Compound; Space group; Case; lab value; Method; Result
ScHfN; P-6m2; -; -; DFT-r2SCAN; "a 3.162 Å; cell length c 10.69 Å; density ρ 8.519 g/cc; average nearest-neighbor distance ⟨d_NN⟩ 2.369 Å; shortest center-to-vertex distance in the N coordination polyhedron 2.192 Å; longest N bond length in the first coordination shell 2.281 Å"
Zr6CrSb2; P-62m; -1% [1-100] uniaxial strain; -; DFT-r2SCAN; "a 7.742 Å; cell length c 3.699 Å; density ρ 7.230 g/cc; average nearest-neighbor distance ⟨d_NN⟩ 2.832 Å; shortest center-to-vertex distance in the Cr coordination polyhedron 2.596 Å; longest Cr bond length in the first coordination shell 2.641 Å"
ZrAu2Al; P63/mmc; -0.8% equibiaxial strain in (0001); -; DFT-r2SCAN; "a 4.386 Å; cell length c 8.801 Å; density ρ 11.60 g/cc; average nearest-neighbor distance ⟨d_NN⟩ 2.714 Å; shortest center-to-vertex distance in the Zr coordination polyhedron 2.899 Å; longest Zr bond length in the first coordination shell 2.989 Å"
CsCl-type TiOs; -; -; a = 3.07 Å (CsCl type); r²SCAN-L; a 3.090 Å
TaNb; Fd-3m; -; -; DFT-PBEsol; "a 6.555 Å; density ρ 12.92 g/cc; average nearest-neighbor distance ⟨d_NN⟩ 2.838 Å"
MnGa4; Im-3m; -; a = 5.596 Å (cubic PtHg4 type, 300 K, powder X-ray diffraction); DFT-PBE; a 5.598 Å
ScBiO3; C2/m; -; -; DFT-r2SCAN; "a 11.04 Å; b lattice parameter 3.972 Å; cell length c 6.573 Å; density ρ 7.013 g/cc; average nearest-neighbor distance ⟨d_NN⟩ 2.097 Å; conventional unit cell angle β 97.07 deg"
stannite-type AZTS; -; P_{Sn}, 1 out of 4; -; DFT-r2SCAN; "a 5.448 Å; cell length c 12.11 Å; average bond length at the dopant site (4 nearest neighbors) 2.194 Å; ΔV_atom/V_atom -2.027 %"